Formula	Symmetry	Case	Method	γel [mJ/(mol K²)]	observed
C5TaTi4	I4/m, No. 87	on the lattice of Zr4TaC5	PBEsol+DMFT	6.62	-
Ca2CuRuZn6	C2/m, No. 12	-	PBEsol+DMFT	13.01	-
A15 PbV3	Pm-3n, No. 223	-	PBEsol+DMFT	19.080	-
Ni2Si2Zr	I4/mmm, No. 139	-2% biaxial strain in the (100) plane	PBEsol+DMFT	5.905	-
Se8VW3	P-6m2, No. 187	+1.6% biaxial strain in the (10-10) plane, other dimensions held	PBEsol+DMFT	15.74	-
palladium(II) sulfide (PdS)	P4_2/mmc, No. 131	-	PBEsol+DMFT	0.254	-
CoO2Pd delafossite	-	-	PBEsol+DMFT	1.444	Sommerfeld coefficient 1.28 mJ/(mol K²)
Ir2Nb	Fd-3m, No. 227	-	PBEsol+DMFT	8.634	-
HfS2Ti	Imm2, No. 44	-	PBEsol+DMFT	1.204	-
IrMg2RuZn2	Pm, No. 6	-	PBEsol+DMFT	17.670	-
C2NbW	Amm2, No. 38	-	PBEsol+DMFT	7.068	-
Co3MoPt3Ti	P-4m2, No. 115	on the lattice of TiMoCo3Al3	PBEsol+DMFT	40.016	-
CoRh4	I4/mmm, No. 139	-	PBEsol+DMFT	33.085	-
Mn6O	P-31m	-2.25% uniaxial strain along [11-20], other dimensions held	PBEsol+DMFT	33.453	-
Co4Cr3Fe	I4/mmm, No. 139	-	PBEsol+DMFT	37.968	-
AuNbZr2 (110)	P4/mmm, No. 123	4.8 Å film	PBEsol+DMFT	13.804	-
Co3FeHf2	R-3m, No. 166	-	PBEsol+DMFT	39.696	-
Co2GaGe	Fm-3m, No. 225	+0.75% uniaxial strain along [111]	PBEsol+DMFT	26.676	-
AgCo (10-10)	P-3m1, No. 164	9.3 Å film	PBEsol+DMFT	40.80	-
CuIr5	P4/mmm, No. 123	on the lattice of Ni5Cu	PBEsol+DMFT	8.178	-
Cr4Ta5	I4/mmm, No. 139	on the lattice of Ta5W4	PBEsol+DMFT	29.727	-
AlO2V	R-3m, No. 166	-	PBEsol+DMFT	18.636	-
CMn2Sb	P6_3/mmc, No. 194	-	PBEsol+DMFT	39.164	-
SrRu2GeP	I4mm	-	PBEsol+DMFT	5.705	-